DFT results

Task: estimate the PET-MAD-S 1.6+D3(BJ) (machine-learned potential) result for Ba$_{4}$S$_{3}$Se in Pm-3m (remark: without LO-TO splitting).
Answer: highest-frequency Γ mode without LO–TO splitting 172 cm⁻¹

Task: estimate the a dielectric-dependent hybrid + SOC result for the CaHfO$_{3}$/Ba$_{x}$Pb$_{1-x}$SnO$_{3}$ (x = 0.5) heterojunction, strained to CaHfO$_{3}$ (001).
Answer: valence band offset of the first layer with respect to the second layer -0.535 eV, calculated bandgap of the first layer 6.698 eV and calculated bandgap of the second layer 3.160 eV

Q: What does r2SCAN+rVV10 give for Sr$_{2}$PdSb$_{3}$ (strontium palladium antimonide) in Pmm2?
A: The minimum Pd–Sb interatomic distance is 2.59 Å, the shortest Sb–Sb bond length is 2.94 Å, the minimum Sr–Sb interatomic distance is 3.38 Å and the minimum Sr–Pd interatomic distance is 3.43 Å.

Q: What does r2SCAN give for YMg4Pt2 in P42/mnm?
A: The bulk modulus B$_{0}$ is 72 GPa.

Task: estimate the HSE06 result for C$_{20}$H$_{17}$N$_{3}$ in P2$_{1}$.
Answer: calculated minimum direct band gap 2.28 eV and bandgap calculated with spin–orbit coupling (SOC) 2.27 eV

Q: What does r2SCAN give for a neutral Ti monovacancy (V$_\text{Ti}$) in ZrTiN$_{2}$ (zirconium titanium nitride) in P4/mmm (Ti-rich regime)?
A: The defect formation energy (no ionic relaxation) is 3.22 eV and the change in total magnetization is 0.0 μ_B.

Task: estimate the r2SCAN + SOC result for holes in the valence band of sinoite (disilicon dinitride oxide).
Answer: 600 K Seebeck coefficient when doped to 1e+18 carriers per cubic centimeter 741 μV K⁻¹, 600 K Seebeck coefficient when doped to 1e+19 carriers per cubic centimeter 543 μV K⁻¹, 600 K Seebeck coefficient when doped to 1e+20 carriers per cubic centimeter 347 μV K⁻¹ and 600 K Seebeck coefficient when doped to 1e+21 carriers per cubic centimeter 167 μV K⁻¹

Task: estimate the PBEsol+D3(BJ) result for C$_{3}$H$_{5}$N$_{3}$O$_{4}$ in Cc (P = 1.5 GPa).
Answer: calculated VBM–CBM gap 3.56 eV

Task: estimate the PBEsol result for Au$_{2}$InAlS$_{2}$Se$_{2}$ in C2.
Answer: lowest optical-branch frequency at the BZ center (negative for an imaginary mode) 18.78 cm⁻¹, mean electronic dielectric constant ε$_{∞}$ 8.551 and direction-averaged n(0) 2.924

Q: What does r2SCAN give for Sr$_{8}$Ca$_{8}$Y$_{7}$Ru$_{8}$O$_{45}$(BO$_{3}$) in P1?
A: The ρ$_{calc}$ is 5.05 g/cc, the formation energy with respect to competing phases is 48 meV/atom and the cohesive energy E$_{c}$ is 5.82 eV/atom.

Q: What does PBEsol give for Ca$_{2}$ZnO$_{3}$ (calcium zinc oxide) in P-3m1?
A: The V/N is 12.2 Å3/atom.

Q: What does PBEsol give for SrCaSe6 in P-4 (remark: doubtful)?
A: The static dielectric constant κ is 26.0.

Task: estimate the MS-B86bl result for InGa2AlP4 in I-4.
Answer: calculated VBM–CBM gap 1.96 eV

Q: What does HSE06 give for SrMnPtO$_{6}$ (strontium manganese platinum oxide) in P312?
A: The calculated minimum direct band gap is 1.26 eV.

Q: What does r2SCAN give for PbRe$_{2}$O$_{6}$ (lead rhenium oxide) in R-3m?
A: The density of states at the Fermi level is 0.26 per eV per atom.

Q: What does r2SCAN+rVV10 give for CdAs$_{2}$(100) on top of TeO$_{3}$(01-12)?
A: The interfacial work of separation is 2.20 J/m^2, the shortest interatomic distance across the interface is 1.77 Å and the interfacial dipole is -4.11 eV.

Q: What does r2SCAN + SOC give for electrons in the conduction band of BiMg$_{2}$VO$_{6}$ (bismuth magnesium vanadium oxide) in Cmcm?
A: The 600 K Seebeck coefficient when doped to 1e+18 carriers per cubic centimeter is -661 μV K⁻¹, the 600 K Seebeck coefficient when doped to 1e+19 carriers per cubic centimeter is -463 μV K⁻¹, the 600 K Seebeck coefficient when doped to 1e+20 carriers per cubic centimeter is -265 μV K⁻¹ and the 600 K Seebeck coefficient when doped to 1e+21 carriers per cubic centimeter is -75 μV K⁻¹.

As measured, Ca2Al2Sn2O9 (Pbcn) has a volume of 12.25 Å³/atom (293 K, diffraction).
Task: estimate the r2SCAN result for Ca2Al2Sn2O9 in Pbcn.
Answer: V/N 12.3 Å3/atom

Q: What does r2SCAN give for tantalum monohydride (TaH) in Cccm?
A: The imaginary part of the dielectric constant due to interband transitions at 0.5 eV is 29, the imaginary part of the dielectric constant due to interband transitions at 0.75 eV is 34, the imaginary part of the dielectric constant due to interband transitions at 1 eV is 35, the imaginary part of the dielectric constant due to interband transitions at 1.25 eV is 27, the imaginary part of the dielectric constant due to interband transitions at 1.5 eV is 23 and the imaginary part of the dielectric constant due to interband transitions at 2 eV is 18.

Task: estimate the Stillinger-Weber (force field) result for Cd5SeTe4 in R3m (-1% biaxial strain in the (0001) plane).
Answer: lowest optical-branch frequency at the BZ center (negative for an imaginary mode) 30.99 cm⁻¹

Q: What does r2SCAN give for MgBeS$_{2}$ (magnesium beryllium sulfide) in I-42d (600 K)?
A: The lattice thermal conductivity along the a axis is 11 W/(m K), the b-direction phonon thermal conductivity k$_{ph}$ is 11 W/(m K) and the lattice thermal conductivity along the c axis is 9.4 W/(m K).

Task: estimate the r2SCAN+rVV10 with HSE06 band edges result for Pb replacing Tl (Pb$_\text{Tl}$) in Li$_{3}$TlTiS$_{4}$ (lithium thallium titanium sulfide) in P-43m (remark: further charges may be stable).
Answer: transition level ε(+/0) measured from the VBM 2.66 eV and transition level ε(+/0) measured down from the CBM 0.94 eV

Q: What does r2SCAN+rVV10 give for In$_{3}$AlSb$_{4}$ (indium aluminum antimonide) in I-42m (600 K)?
A: The lattice thermal conductivity κ$_{L}$ is 4.7 W/(m K), the lattice contribution to thermal conductivity in the isotopically pure limit is 4.8 W/(m K), the lattice thermal conductivity κ$_{L}$ for 100 nm grains is 2.2 W/(m K), the lattice component of thermal diffusivity is 3.9 mm²/s, the volumetric heat capacity at constant volume is 1.23 MJ/(m³ K) and the C$_{v}$-weighted anharmonic phonon linewidth as % of frequency is 2.1.

Task: estimate the r2SCAN+rVV10 result for NaNpPo$_{2}$ in R-3m.
Answer: cohesive energy E$_{c}$ 3.79 eV/atom and ρ$_{calc}$ 8.05 g/cc

Task: estimate the HSE06 result for Cs2NiVSe4 in C2/c.
Answer: calculated VBM–CBM gap 1.74 eV

Q: What does r2SCAN give for RhInSn3 in C2/m?
A: The unscreened Drude ħω_p is 4.38 eV, the lowest principal unscreened plasma frequency is 4.06 eV, the energy of the lowest plasmon mode is 13.65 eV, the localised surface plasmon Q factor (−ε$_{1}$/ε$_{2}$) for 633 nm light is 0.16, the percentage of solar radiation absorbed by an opaque slab is 34 % and the T$_{lum}$ (film thickness 10 nm) is 13 %.

Q: What does Boltzmann equation in r2SCAN+rVV10 give for MgGaAlTe$_{4}$ (magnesium gallium aluminum telluride) in I-4?
A: The relative coherence contribution to the lattice thermal conductivity at 300 K (BTE, r2SCAN) is 1.00 %, the κ$_{ph}$ anisotropy ratio (max/min, 300 K, r2SCAN-BTE) is 1.34, the worst-direction phonon thermal conductivity k$_{ph}$ at 300 K (Boltzmann transport, r2SCAN) is 4.25 W/(m K), the mean relative phonon linewidth at 300 K (BTE, r2SCAN) is 0.90 % and the average κ$_{lat}$ (r2SCAN+vdW, 300 K) is 4.74 W/(m K).

Task: estimate the r2SCAN result for Sr2LaTaN4 in Pmn21.
Answer: minimum Ta–N interatomic distance 1.93 Å, minimum La–N interatomic distance 2.30 Å and minimum Sr–N interatomic distance 2.43 Å

Q: What does r2SCAN+U+rVV10 give for NiVBr$_{6}$ (nickel vanadium bromide) in P-31m?
A: The calculated VBM–CBM gap is 0.56 eV.

Task: estimate the HSE06 result for SrMgCl$_{4}$ (strontium magnesium chloride) in I4$_{1}$/a.
Answer: calculated minimum direct band gap 6.62 eV

Q: What does HSE06 + SOC give for chalcopyrite magnesium silicon arsenide?
A: The undoped Seebeck coefficient at 900 K in the density-of-states scattering model is -684 μV K⁻¹.

Q: What does vdW-DF-cx give for B2 RhAl in Pm-3m (+2% uniaxial strain along [110]) (remark: without LO-TO splitting)?
A: The highest-frequency Γ mode without LO–TO splitting is 298 cm⁻¹.